Simulation summary

CrNi2Pt (P4/mmm) by r²SCAN → width of hyperbolic range 0.00 eV, mean interband ε2 from 800 to 2500 nm 38
AlInS3 (P61) by HSE → calculated band gap 3.4 eV
CuHfY (Cmcm) by r²SCAN → shear modulus 43.7 GPa, Young's modulus 112 GPa, Poisson ratio 0.28, density 8.57 g/cm³, hydrostatic bulk modulus 83.5 GPa, universal anisotropy index 0.12
Hf–Al–O–N glass (21.8 at.% Hf, 16.4 at.% Al, 48.8 at.% O and 13 at.% N) by r2SCAN+rVV10 (remark: a learned potential made the glass) → Cahill-Pohl minimum thermal conductivity at 300 K 1.1 W/(m K), Cahill-Pohl minimum thermal conductivity at high temperature 1.2 W/(m K), longitudinal speed of sound 5.47 km/s, transverse speed of sound 2.90 km/s
2H-S2Sn (P-3m1), start: r²SCAN, carriers: electrons by G0W0 from r2SCAN, with spin-orbit coupling where it matters, averaged at 300 K, over all directions → mean electron mass by G0W0 0.45 mₑ
Ca2GaSbO6 (P21/c), Ga on Sb's site by r2SCAN+rVV10, against HSE06's band edges → defect's deepest level, from the nearer band edge 1.59 eV
Hf–Al–Zr–O–N glass (29.7 at.% Hf, 5.6 at.% Al, 1.9 at.% Zr, 45.9 at.% O and 17 at.% N) by r2SCAN+rVV10 (remark: a learned potential made the glass) → mean Born charge (Al) 2.97 e, mean Born charge (Hf) 4.85 e, mean Born charge (N) -3.14 e, mean Born charge (O) -2.54 e, mean Born charge (Zr) 4.98 e
β-Si3N4 (P63/m), In on Si's site by DD-RSH-CAM (remark: further charges may be stable) → emission width at 300 K (electron capture at charge 0) 0.72 eV
Ca2MgS3 (P-3m1) by DFT-LDA → lowest optical phonon at the zone centre (negative if imaginary) 137.4 cm⁻¹
AgAl3Ti2 (P3m1) by rVV10 (remark: doubtful: it includes the strain energy of another functional's geometry) → formation energy -0.1 eV per atom
NiSi2 (Fm-3m), (311) surface, 14.6 Å film by optPBE-vdW → work function 5.0 eV [experimental value: NiSi2 (Fm-3m): work function 5.03 eV]
Hf17.7Ti8.7Al8.3O65.3 glass by r2SCAN+rVV10 (remark: a learned potential made the glass) → density 6.817 g/cm³, Young's modulus 140.148 GPa, mean coordination of the cations 5.815, mean bond length 2.013 Å, formation energy -3.507 eV/atom
CaMgPd2In4 (Amm2) by r²SCAN → field gradient Vzz (Ca) 2.74 ×10²¹ V/m², field gradient's asymmetry (Ca) 0.77, quadrupole coupling size (Ca) 2.70 MHz, highest NQR line (Ca) 0.543 MHz, field gradient Vzz (Mg) -1.43 ×10²¹ V/m², field gradient's asymmetry (Mg) 0.98
BaNi2Sn2 (C2/m) by r²SCAN → resistivity times mean free path along worst axis 23.8 ×10⁻¹⁶ Ω m²
La6N5 (C2/m) by HSE → calculated band gap 0.0 eV
As4Ca3In2 (C2/m) by SOGGA (remark: doubtful: the gap is so narrow that the bands may be crossed or inverted) → calculated band gap 0.0 eV
C2GeZr4 (Cmcm) by r2SCAN+rVV10 → formation energy -0.9 eV per atom
CaN2 (I4/mmm) by HSE → mean electron effective mass 0.41 electron masses
LaPt4Zn2Al (R-3m), neutral Pt vacancy (4-fold site), 32-atom cell by rev-vdW-DF2 → density of states within about 0.4 eV of the Fermi level 0.414 states/eV per atom
Ga17.5Sn13.6Zn7.8O61.2 glass by r2SCAN+rVV10 (remark: a learned potential made the glass) → Cahill-Pohl minimum thermal conductivity at 300 K 1.0 W/(m K), Cahill-Pohl minimum thermal conductivity at high temperature 1.2 W/(m K), longitudinal speed of sound 5.40 km/s, transverse speed of sound 2.81 km/s
BaS6Te3 (Cmc21) by r2SCAN + spin-orbit coupling → valence spin splitting 34 meV, conduction spin splitting 160 meV
C9H3Cl3O3 (P212121) by r2SCAN+rVV10 → electrons per atom (filled shells, C 2p) 2.5, band centre from the valence band top (filled shells, C 2p) -4.65 eV, electrons per atom (filled shells, H 1s) 0.7, band centre from the valence band top (filled shells, H 1s) -5.24 eV, electrons per atom (filled shells, O 2p) 4.5, band centre from the valence band top (filled shells, O 2p) -3.11 eV
Ba2Co4O11Tb2 (P2) by r2SCAN+U → permittivity at 633 nm (ε1) 4.3, permittivity at 633 nm (ε2) 4.6
perovskite FeO3Yb by r2SCAN+D3 → volume 11 Å³ per atom [experimental value: volume 11.01 Å³/atom (diffraction)]
CoNi7 (Fm-3m) by r²SCAN → density 9.23 g/cm³, energy above competing phases 11 meV/atom, cohesive energy 4.66 eV/atom, states at Fermi level 1.00 per eV per atom
BaFPRu (P4/nmm), -1% uniaxial strain along [100] by GGA-PBEsol → density of states within about 0.2 eV of the Fermi level 0.272 states/eV per atom, energy relative to the unstrained cell 0.704 meV/atom, uniaxial stress, positive in tension -1.200 GPa
C20H22F4O6S2 (C2) by r2SCAN + spin-orbit coupling → valence spin splitting 0.00 meV, conduction spin splitting 0.00 meV
(010) CdC10N2H8I2 surface (Cmmm), terminated by H2I over 2 H, from the bulk band edges by r2SCAN+rVV10 → surface electron affinity 3.5 eV
Ga3P2Se (P-3m1) by r2SCAN+rVV10 → shear modulus 30 GPa, Young's modulus 76 GPa
F8Hg2Os (P-1) by r²SCAN → mean Bader charge (Hg) 1.33 e, mean Bader charge (Os) 2.41 e, mean Bader charge (F) -0.63 e
As4Ca2Pd3Rh (P-4m2) by r²SCAN → reflectance (450 nm) 31 %, reflectance (550 nm) 50 %, reflectance (633 nm) 63 %, reflectance (650 nm) 64 %
Sr3CaNb2O9 (P21/c) by r²SCAN → elastic constant (C46) -3.4 GPa